Heusler ZrCu₂In, 4 GPa by PET-OMAD-S (machine-learned potential) → lowest Γ-point phonon frequency excluding acoustic modes (imaginary reported as negative) 140.8 cm^-1, average linear thermal expansion coefficient at 300 K 12.56 10⁻⁶/K, Grüneisen coefficient at a temperature of 300 K 2.035, Cp(300 K) 97.64 J/(mol K), entropy S at T = 298.15 K 144.64 J/(mol K)
MgSc2Sn (P4/mmm) by DFT-PBEsol → lowest Γ-point phonon frequency excluding acoustic modes (imaginary reported as negative) 141.3 cm^-1, average linear thermal expansion coefficient at 300 K 13.50 10⁻⁶/K, Grüneisen coefficient at a temperature of 300 K 1.476, Cp(300 K) 98.52 J/(mol K), entropy S at T = 298.15 K 133.92 J/(mol K)
rhombohedral Sc₂YAlO₆ (No. 148) by DFT-PBEsol → lowest Γ-point phonon frequency excluding acoustic modes (imaginary reported as negative) 149.9 cm^-1, average high-frequency dielectric constant 4.264, average linear thermal expansion coefficient at 300 K 5.670 10⁻⁶/K, Grüneisen coefficient at a temperature of 300 K 0.955, Cp(300 K) 190.3 J/(mol K), entropy S at T = 298.15 K 163.1 J/(mol K)
tetragonal ordered CaS₀.₂₅Se₀.₇₅ (No. 123) by PET-OMAD-S (machine-learned potential) → lowest Γ-point phonon frequency excluding acoustic modes (imaginary reported as negative) 61.75 cm^-1, average linear thermal expansion coefficient at 300 K 15.59 10⁻⁶/K, in-plane (⊥ c) coefficient of linear thermal expansion at 300 K 16.30 10⁻⁶/K, linear expansion coefficient α∥c at 300 K 14.18 10⁻⁶/K, Grüneisen coefficient at a temperature of 300 K 1.510, Cp(300 K) 48.32 J/(mol K)
hexagonal chromium disilicide (CrSi2) by DFT-PBEsol → lowest Γ-point phonon frequency excluding acoustic modes (imaginary reported as negative) 205.2 cm^-1, average linear thermal expansion coefficient at 300 K 7.546 10⁻⁶/K, in-plane (⊥ c) coefficient of linear thermal expansion at 300 K 8.153 10⁻⁶/K, linear expansion coefficient α∥c at 300 K 6.331 10⁻⁶/K, Grüneisen coefficient at a temperature of 300 K 1.646, Cp(300 K) 61.38 J/(mol K) [expt.: linear thermal expansion coefficient = 13 10⁻⁶/K (hexagonal), linear thermal expansion coefficient = 9.2 10⁻⁶/K (in the basal plane, 293 to 873 K), linear thermal expansion coefficient = 7.51 10⁻⁶/K (along c, 295 to 800 K, powder X-ray diffraction), Grüneisen parameter = 2 (295 K, approximate), heat capacity = 58.8 J/(mol K) (298 K)]
WTi2Si6 (C222) by DFT-PBEsol → lowest Γ-point phonon frequency excluding acoustic modes (imaginary reported as negative) 123.0 cm^-1, average linear thermal expansion coefficient at 300 K 7.582 10⁻⁶/K, Grüneisen coefficient at a temperature of 300 K 1.554, Cp(300 K) 194.76 J/(mol K), entropy S at T = 298.15 K 185.49 J/(mol K)
trigonal GaB₂Sb₃ (No. 156) by PET-OMAD-S (machine-learned potential) → lowest Γ-point phonon frequency excluding acoustic modes (imaginary reported as negative) 50.25 cm^-1, average linear thermal expansion coefficient at 300 K 4.416 10⁻⁶/K, Grüneisen coefficient at a temperature of 300 K 0.612, Cp(300 K) 126.18 J/(mol K), entropy S at T = 298.15 K 165.84 J/(mol K)
cubic TiAuIn (No. 216) by DFT-PBEsol → lowest Γ-point phonon frequency excluding acoustic modes (imaginary reported as negative) 168.0 cm^-1, average linear thermal expansion coefficient at 300 K 8.982 10⁻⁶/K, Grüneisen coefficient at a temperature of 300 K 1.662, Cp(300 K) 72.09 J/(mol K), entropy S at T = 298.15 K 107.37 J/(mol K)
Rb2NaRhF6 (Fm-3m) by PET-OMAD-S (machine-learned potential) → lowest Γ-point phonon frequency excluding acoustic modes (imaginary reported as negative) 62.42 cm^-1, average linear thermal expansion coefficient at 300 K 30.14 10⁻⁶/K, Grüneisen coefficient at a temperature of 300 K 1.628, Cp(300 K) 230.2 J/(mol K), entropy S at T = 298.15 K 312.3 J/(mol K)
orthorhombic InAl₅P₆ (No. 21) by DFT-r2SCAN → lowest Γ-point phonon frequency excluding acoustic modes (imaginary reported as negative) 95.77 cm^-1, average linear thermal expansion coefficient at 300 K 3.551 10⁻⁶/K, Grüneisen coefficient at a temperature of 300 K 0.571, Cp(300 K) 250.2 J/(mol K), entropy S at T = 298.15 K 263.2 J/(mol K)
hcp Pd (P63/mmc) by DFT (LDA) → lowest Γ-point phonon frequency excluding acoustic modes (imaginary reported as negative) 70.92 cm^-1, average linear thermal expansion coefficient at 300 K 9.983 10⁻⁶/K, in-plane (⊥ c) coefficient of linear thermal expansion at 300 K 10.94 10⁻⁶/K, linear expansion coefficient α∥c at 300 K 8.075 10⁻⁶/K, Grüneisen coefficient at a temperature of 300 K 2.291, Cp(300 K) 25.68 J/(mol K) [expt.: Pd (Fm-3m): linear thermal expansion coefficient = 11.2 10⁻⁶/K, linear thermal expansion coefficient = 11.7 10⁻⁶/K (annealed), linear thermal expansion coefficient = 11.76 10⁻⁶/K (273 to 373 K), Grüneisen parameter = 2.26, heat capacity = 25.98 J/(mol K) (298.15 K)]
tetragonal ordered Ge₀.₅Si₀.₅S₂ (No. 82) by DFT-r2SCAN → lowest Γ-point phonon frequency excluding acoustic modes (imaginary reported as negative) 113.2 cm^-1, Grüneisen coefficient at a temperature of 300 K 0.534, Cp(300 K) 63.54 J/(mol K), entropy S at T = 298.15 K 76.53 J/(mol K)